Crystal	Space group	Case	Method	Remark	Result	measured
NiBiLi4O6	C2	-	r2SCAN+U	-	mass density 5.71 g/cm³; ΔE_f with SOC -1.626 eV atom⁻¹	-
ErTiGe	P4/nmm	-	r2SCAN	-	Ge quadrupolar coupling magnitude 6.37 MHz; highest pure quadrupole resonance frequency of germanium 1.06 MHz	-
Sn2TlCs2Br7	I4/mmm	-	r2SCAN+rVV10 shifted to the HSE06 gap	-	calculated absorption onset energy minus bandgap 0.00 eV; direct absorption onset at α = 10 μm⁻¹ 2.07 eV; direct-transition absorption coefficient α(589 nm) 11 per μm; ideal solar cell efficiency for a 0.5 μm thick absorber with direct absorption only 32.7 %	-
Nb2SnSe6	P-3m1	-	rVV10	-	bulk modulus K 40 GPa	-
MgMoN2 (0001)/hexagonal BN (0001) interface	-	-	r2SCAN+rVV10 with HSE06 band edges	-	valence band lineup (MgMoN2 measured from BN) 4.94 eV; conduction band lineup (MgMoN2 measured from BN) 0.71 eV	-
SnKRbS3	P-1	-	r2SCAN + SOC	-	magnitude of the valence-band spin splitting 0.00 meV; valence-band spin-splitting strength α_v 0.00 eV Å; spin-orbit-induced spin splitting in the conduction band 0.00 meV; coefficient α of the linear-in-k spin splitting in the conduction band 0.00 eV Å	-
Ca2NiO6H6	P2_1/c	-	r2SCAN+U	-	elastic shear modulus 35 GPa; elastic modulus 89 GPa	-
Ga2CuPd3	Ibam	-	r2SCAN	-	minimum Pd–Ga interatomic distance 2.47 Å; minimum Pd–Cu interatomic distance 2.56 Å	-
NbTi5C5	C2/m	-	r2SCAN	-	elastic constant C11 468 GPa; elastic constant C12 107 GPa; elastic constant C13 123 GPa; elastic constant C22 504 GPa; elastic constant C23 106 GPa; elastic constant C33 472 GPa	-
RuNb5Ti2	Pbam	-	r2SCAN	-	Ru quadrupolar coupling magnitude 80.4 MHz; highest pure quadrupole resonance frequency of ruthenium 22.9 MHz	-
IrHf6Te2	P-62m	-	r2SCAN	-	density of states at the Fermi energy including spin-orbit interaction 0.54 per eV per atom	-
PtLaCl	R-3m	-	r2SCAN+rVV10	-	average volume per atom 26.6 Å³ per atom	-
MoWTa	P3m1	-	r2SCAN	-	product of resistivity and electron mean free path along the least favourable axis 9.38 ×10⁻¹⁶ Ω m²	-
Ta2GaC MAX phase	P63/mmc	-	r2SCAN	-	% change in a per 1% change in cell volume 0.35; percent expansion of the c axis for 1% volume expansion 0.31	-
4H-copper	-	-	TM	-	average volume per atom 11.4 Å³ per atom	Cu (Fm-3m): volume 11.81 Å³/atom (diffraction)
ThBaCs2Se4	P2/m	-	r2SCAN+rVV10	-	hull distance 0.0 meV per atom; crystal binding energy relative to isolated atoms 4.58 eV atom⁻¹; mass density 5.28 g/cm³; ΔE_f with SOC -1.966 eV atom⁻¹	-
Ce2PICl	P3m1	-	r2SCAN+rVV10	-	magnetization M 0.00 μB per atom	-
PuNaRb2OF5	I4mm	-	r2SCAN+U	-	O 2p orbital occupancy per atom 4.7; mean energy of the filled oxygen 2p states measured from the valence band edge -1.77 eV; F 2p orbital occupancy per atom 5.6; mean energy of the filled fluorine 2p states measured from the valence band edge -4.05 eV	-
NpNiLa2S5	Cmc2_1	-	HSE06	-	calculated energy band gap 0.00 eV	-
Al0.67Hf0.27Y0.06O1.635 glass	-	-	r2SCAN with HSE06's shift	a learned potential made the glass	calculated Tauc gap 5.94 eV; refractive index at 633 nm 1.838	-
Hf5Mn4Pt	P4/mmm	-	r2SCAN	-	max. atomic-sphere spin moment m_s 3.01 Bohr magnetons	-
cubic copper nitride	-	(001) biaxial strain, ε = +0.75%	PBEsol	-	lowest ω_opt(Γ) (< 0 if imaginary) 90.86 cm-1	-
Al2InScN4	C2/m	-	r2SCAN	without LO-TO splitting	ω_max(Γ) 675 cm-1	-
InGaRhS4	Imma	-	r2SCAN	-	elastic shear modulus 32.7 GPa; elastic modulus 86.1 GPa; Poisson coefficient 0.32; mass density 4.99 g/cm³; modulus of hydrostatic compression 78.7 GPa; universal elastic anisotropy (A_U) 0.36	-
VTaO4	I4_1md	start: r²SCAN	G₀W₀@r2SCAN	-	CBM exchange splitting ΔE_ex (G₀W₀/r²SCAN) 0.62 eV; quasiparticle spin splitting of the VB edge in r²SCAN-based G_0W_0 2.56 eV	-
Co3Y2Si	P6_3/mmc	-	r2SCAN	-	mean combined spin moment of each Co atom and the polarization it induces 1.17 Bohr magnetons	-
C14H22Cl4N2NiO10	P-1	-	r2SCAN+rVV10 shifted to the HSE06 gap	-	long-wavelength refractive index 1.66; electronic part of the relative permittivity (ε_el) 2.75; refractive index at 589 nm 1.68; optical anisotropy Δn in the long-wavelength limit 0.145; birefringence at 589 nm 0.162; constringence 39	-
ErCoIn5	P4/mmm	-	r2SCAN	-	elastic shear modulus 40.1 GPa; elastic modulus 103 GPa; Poisson coefficient 0.28; mass density 8.75 g/cm³; modulus of hydrostatic compression 78.6 GPa; universal elastic anisotropy (A_U) 0.06	-
Pt2LaSrAs2	P-3m1	-	r2SCAN	-	plasma energy ħω_p 3.63 eV; root mean square (RMS) electron velocity on the Fermi surface 7.52 ×10⁵ m/s; ρ·λ 28.4 ×10⁻¹⁶ Ω m²; lowest plasma frequency ω_p 0.56 eV; largest principal value of ω_p 4.43 eV; ρλ product along the best axis 19.1 ×10⁻¹⁶ Ω m²	-
Al4CdP4Se	Cm	-	r2SCAN+rVV10	-	elastic shear modulus 41 GPa; elastic modulus 106 GPa	-
Co2USi2	Fmmm	-	PBEsol	-	cell parameter a 5.418 Å; b-axis lattice constant 5.423 Å; cell parameter along the c axis 9.481 Å; mass density 9.824 g/cm³; mean NN distance 2.399 Å	-
ScY3La4Se8	R-3m	-	r2SCAN+rVV10	-	plasma energy ħω_p 4.91 eV; root mean square (RMS) electron velocity on the Fermi surface 6.73 ×10⁵ m/s; ρ·λ 14.6 ×10⁻¹⁶ Ω m²; lowest plasma frequency ω_p 4.81 eV; largest principal value of ω_p 5.10 eV; ρλ product along the best axis 13.4 ×10⁻¹⁶ Ω m²	-